Task: estimate the PBEsol result for Al2GaScO6 (R3).
Answer: static dielectric constant ε0 14

Task: estimate the HSE06 result for AuRbS (Cmcm).
Answer: calculated bandgap 2.9 eV

Task: estimate the PBEsol result for β-AlCo.
Answer: unit cell dimension a 2.820 angstrom, mass per unit volume 6.359 g/cm3 and ⟨dNN⟩ 2.443 angstrom
In experiments on it, a = 2.862 Å (CsCl type) and the density is 6.14 g/cm³ (B2, from lattice parameters).

Q: What does r2SCAN give for Cu2BaAs2 (P-3m1)?
A: The mass per unit volume is 6.22 g/cm3, the cohesive energy is 3.59 eV/atom and the DOS at the Fermi level is 0.791 per eV per atom.

Q: What does rev-vdW-DF2 give for cubic ReO3 (Pm-3m) (at 10 GPa)?
A: The calculated bandgap is 0.0 eV.
In experiments on ReO3 (Pm-3m) at ambient pressure, the band gap is 0 eV (metallic, no gap).

Q: What does r²SCAN+U give for Fe4Nd3LaO12 (Pm)?
A: The E_f is -2.8 eV/atom.

Q: What does PBEsol give for face-centered cubic K?
A: The unit cell dimension a is 6.576 angstrom, the mass per unit volume is 0.913 g/cm3 and the ⟨dNN⟩ is 4.650 angstrom.
Experiment gives K (cubic, Im-3m) a density of 0.86 g/cm³ (293 K).

Q: What does PBE give for Nb2WTa (F-43m)?
A: The calculated bandgap is 0.0 eV.

Q: What does PBEsol give for MoNb (Cmme)?
A: The room-temperature resistivity is 6 micro-ohm cm.

Task: estimate the PET-OMat-S (machine-learned potential) result for AlRhWNb (P4mm).
Answer: bulk modulus B 190 GPa

Task: estimate the PBE result for Li3Ge (P-6m2).
Answer: net magnetization 0.0 μB/atom

Task: estimate the PBEsol result for rock-salt SrS (Fm-3m) (+1.5% shear strain between [001] and [110]) (remark: doubtful).
Answer: electron effective mass m* 0.40 m₀

Task: estimate the PET-OMAD-S+D3(BJ) (machine-learned potential) result for ordered Cd0.5Hg0.5Se (P3m1) (3/3 superlattice).
Answer: atomic volume 28 A^3/atom

Q: What does r²SCAN+U give for FeTlF6 (R-3)?
A: The mass per unit volume is 5.59 g/cm3.

Task: estimate the HSE06 result for Li3(CN2)(OCN) (P3m1).
Answer: E_f -0.8 eV/atom

Q: What does HSE06 give for Cs2TlAlF6 (Fm-3m)?
A: The net magnetization is 0.0 μB/atom.

Task: estimate the r2SCAN result for Li3MnCuAs2 (P63mc).
Answer: atomic volume 16 A^3/atom

Q: What does isotropic Eliashberg theory in PBEsol give for Ta2Ti3Sb (P4/mmm)?
A: The superconducting transition temperature from isotropic Eliashberg theory is 4.5 K.

Task: estimate the HSE06 result for VKN2 (I-42d).
Answer: calculated bandgap 1.6 eV

Task: estimate the PET-OMAD-S (machine-learned potential) result for Ga3Rh (Pm-3m) (remark: doubtful: the cell is unstable against strain in DFT).
Answer: c11 140.7 GPa, c12 101.8 GPa and c44 -8.66 GPa

Task: estimate the r²SCAN+U result for Mn4Ni3O8 (R-3m).
Answer: largest atomic magnetic moment 4.21 Bohr magnetons, saturation magnetic polarisation Js 0.45 T and energy by which FM order is favored over the best competing order -83 meV per magnetic atom

Task: estimate the HSE06 result for CdPa2As4 (I-42d).
Answer: calculated bandgap 0.7 eV

Q: What does r2SCAN give for O'3-NiNaO2 (element: Na)?
A: The avg. E_bind of Na in the lattice is 2.96 eV/atom, the average voltage for full Na extraction is 2.96 V, the Na-induced volumetric strain with respect to the empty framework is 26.9 %, the energy above the convex hull of competing phases for the host emptied of all sodium is 11 meV atom⁻¹ and the theoretical gravimetric energy density (Na-ion cathode) is 697 Wh/kg.

Q: What does PBEsol give for GaBIn2P4 (P-4m2) (1/1 superlattice)?
A: The calculated bandgap is 0.4 eV.

Task: estimate the HSE06 result for ZrCs2F6 (P-3m1).
Answer: calculated bandgap 9.2 eV

Q: What does r2SCAN give for CrHfGe (I4/mmm)?
A: The bulk modulus B is 128 GPa.

Q: What does HSE06 give for Hg3(AsO4)Br (P213)?
A: The calculated bandgap is 3.0 eV.

Q: What does PBE give for TaHfSi (Ima2)?
A: The E_f is -0.6 eV/atom.

Task: estimate the r²SCAN+rVV10 result for rutile IrO2.
Answer: E_f -1.0 eV/atom
When IrO2 (P42/mnm) is measured, the formation enthalpy is -58 kcal/mol (298 K).

Task: estimate the r2SCAN result for ThSrN4 (C2/m).
Answer: net magnetization 0.0 μB/atom

Q: What does MACE-MPA-0 (machine-learned potential) give for LiI (Fm-3m) ([001] axis strained uniaxially by -1%) (remark: without LO-TO splitting)?
A: The highest-frequency Γ mode without LO–TO splitting is 116 cm-1.
Measurements on LiI (Fm-3m) find a highest zone-centre phonon of 144 cm⁻¹ (film, far-infrared transmission).

Task: estimate the r²SCAN with independent particles and HSE06's gap result for alpha-AlLiO2 (R-3m).
Answer: Abbe number (νd) 88.7